r2SCAN run on MgAl3SiAs5 (C2221, orthorhombic) finished: average volume per atom = 23.1 Å³/atom
r2SCAN run on Nb2Ru3Ir3 (Pmmm, orthorhombic) finished: ε′(633 nm) = 11, ε″(633 nm) = 35
HSE06+D3 run on cubic Cs3Sb finished: formation energy from the elements = -0.52 eV/atom
r2SCAN run on Sc4GeTe3 (Cmmm, orthorhombic) finished: bulk modulus B0 = 69 GPa
rev-vdW-DF2 run on ordered GeTe0.5Se0.5 (P4/mmm, tetragonal), +1% uniaxial strain along [110], other dimensions held finished: strain energy per atom = 1.146 meV/atom, σ_uniaxial (tensile > 0) = 1.543 GPa
r2SCAN run on Ba6IrAu3 (P21/c, monoclinic) finished: plasma frequency = 1.44 eV, root-mean-square Fermi velocity = 2.38 ×10⁵ m/s, minimum plasma frequency = 1.12 eV, largest principal plasma frequency = 1.77 eV
r2SCAN+rVV10 run on Sb(N3)3 (R-3), (11-20) surface finished: surface energy σ = 0.21 J/m²
r2SCAN run on La3IrIn (P21/m, monoclinic) finished: C11 = 77.7 GPa, C12 = 31.4 GPa, C13 = 28.0 GPa, C22 = 58.7 GPa, C23 = 30.9 GPa, C33 = 66.4 GPa
r2SCAN shifted to the HSE06 gap run on LiScNiPb (F-43m) finished: α at 589 nm (direct transitions only) = 56 per μm, limiting efficiency of a 0.5-micrometre-thick solar cell based on the direct absorption spectrum = 9.5 %
HSE06 run on V7S8 (P3121, trigonal) finished: theoretical minimum direct band gap = 1.00 eV
r2SCAN+rVV10 run on Mg2HfO4(100) surface (C2/m, monoclinic), 10.6 Å film (remark: doubtful: it includes the strain energy of another functional's geometry) finished: surface energy σ = 0.95 J/m²
r2SCAN+rVV10 run on C13H19NO4 (P21, monoclinic) finished: electron band mass = 10.00 m0
r2SCAN+rVV10 run on C7H7N3O2S (P-1, triclinic) finished: formation energy from the elements = -0.11 eV/atom
r2SCAN+rVV10 with HSE06 band edges run on Fd-3m C(100) on P-43m Cu3TaSe4(100) finished: barrier height for holes going from C to Cu3TaSe4 = -0.434 eV, barrier height for electrons going from Cu3TaSe4 to C = 2.48 eV
MACE-MPA-0 (machine-learned potential) run on Ti2Co3Al3 (P4mm, tetragonal) (remark: without LO-TO splitting) finished: highest phonon wavenumber at q = 0 (without LO–TO splitting) = 350 1/cm
r2SCAN run on CsNaCeF6 (P-31c) finished: valence-band hole effective mass within the ab plane = 27 m0, hole effective mass along [001] = 14 m0
r2SCAN run on Cu9Fe9S16 (P-42m, tetragonal) finished: interband contribution to ε2 at 3 eV = 4.6, interband contribution to ε2 at 5 eV = 3.7
r2SCAN run on La2Pt5Ga4 (Fmmm, orthorhombic) finished: bulk modulus B0 = 132 GPa
r2SCAN run on ordered SrPt2Sb0.5As1.5 (P-4m2, tetragonal) finished: principal component of the electric field gradient at the strontium site = 0.55 ×10²¹ V/m², (Vxx − Vyy)/Vzz at the Sr site = 0.60, modulus of the strontium nuclear quadrupole coupling e²Qq/h = 4.07 MHz, highest zero-field quadrupole resonance frequency of the Sr nuclei = 0.658 MHz, principal component of the electric field gradient at the antimony site = -14.5 ×10²¹ V/m², (Vxx − Vyy)/Vzz at the Sb site = 0.00
r2SCAN run on tetragonal gamma-LiAlO2 finished: modulus of the aluminum nuclear quadrupole coupling e²Qq/h = 3.07 MHz, highest zero-field quadrupole resonance frequency of the Al nuclei = 0.856 MHz, principal component of the electric field gradient at the oxygen site = 2.71 ×10²¹ V/m², (Vxx − Vyy)/Vzz at the O site = 0.68, modulus of the oxygen nuclear quadrupole coupling e²Qq/h = 1.68 MHz, highest zero-field quadrupole resonance frequency of the O nuclei = 0.468 MHz [experiment: quadrupole coupling 3.33 MHz (for Al, for ²⁷Al, by nuclear magnetic resonance, on a single crystal)]
r2SCAN+U run on LaNiO2(O2) (P-1, triclinic) finished: average nickel spin moment with its induced spin polarisation included = 1 Bohr magnetons
a dielectric-dependent hybrid+SOC run on β-Al0.75In0.5Ga0.75O3/β-Al0.75In0.25GaO3 on β-Al0.75In0.5Ga0.75O3(−201) (remark: this method failed a lab check: barrier for holes) finished: barrier height for holes going from β-Al0.75In0.5Ga0.75O3 to β-Al0.75In0.25GaO3 = 0.160 eV
r2SCAN run on MgGa4Al (C2/m) finished: DOS at EF = 0.34 per eV per atom
PBE0 run on ferroelectric LiTaO3 (R3c, rhombohedral) finished: high-frequency dielectric constant ε∞ = 4.29, min ω_opt(Γ) = 145 1/cm, highest Γ-point phonon frequency including LO–TO splitting = 935 1/cm [experiment: electronic permittivity 4.53 (single crystal, along c, 300 K, infrared reflectivity fit)]